formula  symmetry  case  method  remark  result  experimental value
zinc-blende GaP  F-43m  +1% biaxial strain in the (001) plane  DFT (PBEsol)  -  electron band mass 0.33 mₑ  unstrained GaP (F-43m): electron mass 0.34 m_e (minimum on [100] axis, liquid-helium temperature)
Zr7Sn  P-6m2, hexagonal  -  a learned potential, quasi-harmonic to first order, on a structure that the potential relaxed and DFT didn't  -  thermal expansion coefficient along the c axis at 300 K from a machine-learned potential 8.0 10⁻⁶/K  -
brannerite-type CdV2O6  C2/m  -  r²SCAN+rVV10  without LO-TO splitting  highest phonon wavenumber at q = 0 (without LO–TO splitting) 913 cm^-1  -
GdYGe2  Amm2  (010) surface, 4.3 Å film  DFT-LDA  -  largest local magnetic moment (spin contribution) 7.708 Bohr magnetons  -
WC-type NbN  -  under 3 GPa  LDA (VWN)  -  theoretical band gap 0.00 eV  NbN (Fm-3m) at ambient pressure: band gap 0 eV (a metal, no gap)
Rb2Ti3O7  C2/m, monoclinic  -  r2SCAN meta-GGA  -  ε∞ 4.08; lowest optical phonon frequency 46 cm^-1; highest zone-centre vibrational frequency including the LO shift 933 cm^-1; spectral width with ε′ < 0 between 770 and 1250 cm⁻¹ 41 cm^-1  -
Fe4CuNi2  R-3m  -  WC  -  theoretical band gap 0.00 eV  -
elpasolite Rb2NaAlF6  Fm-3m, cubic  metal: Na  r2SCAN meta-GGA  -  lower limit of the electrochemical stability window vs. Na 0.17 V; theoretical Na capacity of the first reduction plateau 293 mAh/g; Vox vs. Na 6.47 V; Na capacity of the first oxidation step 80 mAh/g  -
SiS2  P-4m2, tetragonal  -  r2SCAN meta-GGA  or more  hole effective mass in the heaviest direction 50 mₑ  -
AlICl4  C2/c, monoclinic  -  HSE06 hybrid DFT  -  theoretical Eg^dir 2.73 eV  -
RaAl6Ge2  I4/mmm  -  r2SCAN meta-GGA  -  total magnetic moment per atom 0.00 Bohr magnetons per atom  -
Rb2SrHfO4  P2/c, monoclinic  compare: mixture  DFT (PBEsol)  -  volume V from the PBE functional revised for solids (PBEsol) 16.77 Å³ per atom; PBEsol formation energy -2.575 eV atom⁻¹  -
Ta2OsB2  P4/mnc, tetragonal  -  r²SCAN+rVV10  -  density ρ 16.16 g/cm3; energy relative to the most stable decomposition products 10 meV atom⁻¹; cohesive energy Ec 8.30 eV atom⁻¹; electronic density of states at the Fermi level N(EF) 0.38 per eV per atom  -
GaBPSb  P3m1, trigonal  -  DFT (PBEsol)  -  c13 26.78 GPa; c33 236.6 GPa; c44 47.68 GPa; ν_VRH 0.212; empirical Vickers hardness estimate 9.889 GPa; aggregate compressional wave velocity VP 5.920 km/s  -
NaGaSi2O6  C2/c, monoclinic  -  PBEsol+D3(BJ)  -  theoretical largest spacing between adjacent energy levels near the Fermi level 4.087 eV; theoretical energy separation between the highest filled and lowest empty states 4.087 eV  -
TcH  R-3m, rhombohedral  -  r2SCAN meta-GGA  -  ΔEf -0.05 eV atom⁻¹  -
TiSe3  P21/m  element: Se  r²SCAN, initial state alone  -  average Se 3d5/2 binding energy in the initial-state approximation 53.75 eV; site-to-site spread (max − min) of Se 3d5/2 binding energies in the initial-state approximation 0.91 eV  -
Pd3HgPbS2  R-3m, rhombohedral  -  DFT (PBEsol)  -  average volume per atom 19.5 Å³ per atom  -
CaSiF6  R-3  -  r²SCAN0  -  theoretical Eg^dir 11.39 eV; density ρ 2.72 g/cm3; energy relative to the most stable decomposition products -80 meV atom⁻¹  CaSiF6 (phase not stated): density 2.662 g/cm³ (290.7 K)
Mg3CuAl3Si2  P-62m, hexagonal  -  DFT (PBEsol)  -  isochoric thermal pressure coefficient γV at 300 K calculated with PBEsol 3.70 MPa/K  -
Ag2BrCl  P4/mmm, tetragonal  -  GFN1-xTB (tight binding)  -  compression modulus 56 GPa  -
Pr2Ru3Rh3B4  P6/mmm, hexagonal  -  r²SCAN+rVV10  -  spin polarization of the current (negative for minority spin) 0.0 %; r.m.s. velocity on the Fermi surface 3.88 10⁵ m/s; lowest Drude plasma frequency in any crystal direction 2.40 eV; ρλ figure of merit 16.7 10⁻¹⁶ Ω m²; best-axis resistivity scaling figure of merit ρ0 × λ 8.4 10⁻¹⁶ Ω m²; resistivity times electron mean free path along the axis where the product is largest 33.2 10⁻¹⁶ Ω m²  -
Zn2STe  P3m1  -  PBEsol on HSE06 bands + SOC  -  mobility of holes parallel to the basal plane at T = 300 K 215.4 cm2/V·s; hole mobility μh along [001] at 300 K 29.70 cm2/V·s; mean in-plane hole mobility at 300 K (plane of strain) 215.4 cm2/V·s; hole mobility perpendicular to the strained plane at 300 K 29.70 cm2/V·s  -
La2MgFeO6  I4/m, tetragonal  -  DFT (PBE)  -  ΔEf -2.66 eV atom⁻¹  -
stannite Cu2ZnSiTe4  I-42m  -  HSE06 hybrid DFT  -  theoretical Eg^dir 1.16 eV  band gap 1.47 eV (stannite, 300 K, direct)
Sr3O(O2)2  C2/m, monoclinic  -  DD-r²SCANH with spin-orbit coupling  -  theoretical band gap 6.49 eV  -
Cs2Cr2O7  Cm, monoclinic  -  r2SCAN meta-GGA  -  density ρ 3.71 g/cm3; energy relative to the most stable decomposition products 28 meV atom⁻¹; cohesive energy Ec 4.58 eV atom⁻¹  -
Cu  Fm-3m  +2.25% biaxial strain in the (001) plane  DFT (PBE)  -  average DOS within approximately ±0.2 eV of the Fermi level 0.305 states/eV per atom; average vF 10.88 10⁵ m/s; Drude ħω_p (rms average over x, y and z) 8.874 eV; Drude plasma frequency for light polarized in the basal plane 8.895 eV; unscreened plasma frequency along c 8.831 eV; orientationally averaged ρλ figure of merit 6.849 10⁻¹⁶ Ω m²  unstrained Cu (Fm-3m): plasma energy 8.4 eV (300 K, infrared Drude fit), plasma energy 9.04 eV (unscreened Drude value), plasma energy 8.8 eV (Drude fit to optical data)
MoSeTe  -  freestanding sheet, 2L, θ = 180°, Te atop Se  rev-vdW-DF2  -  bilayer binding energy 0.231 J m-2  -
MgMn2F6  C2/m, monoclinic  -  r2SCAN meta-GGA  -  total magnetic moment per atom 0.56 Bohr magnetons per atom  -
Na  Im-3m, cubic  under 8 GPa  DFT (PBEsol)  -  a 3.596 angstrom; density ρ 1.642 g/cm3; mean nearest-neighbor separation 3.114 angstrom; smallest first-neighbour distance of sodium 3.114 angstrom; maximum first-shell Na–neighbour separation r_max 3.114 angstrom; volume change -35.92 %  Na (bcc, Im-3m) at ambient pressure: a = 4.291 Å; Na (cubic, Im-3m) at ambient pressure: density 0.971 g/cm³ (298 K)
RbBr2  C2/m, monoclinic  -  r²SCAN+rVV10  -  wavenumber of the lowest optical phonon at the Γ point 31 cm^-1; highest zone-centre vibrational frequency including the LO shift 234 cm^-1  -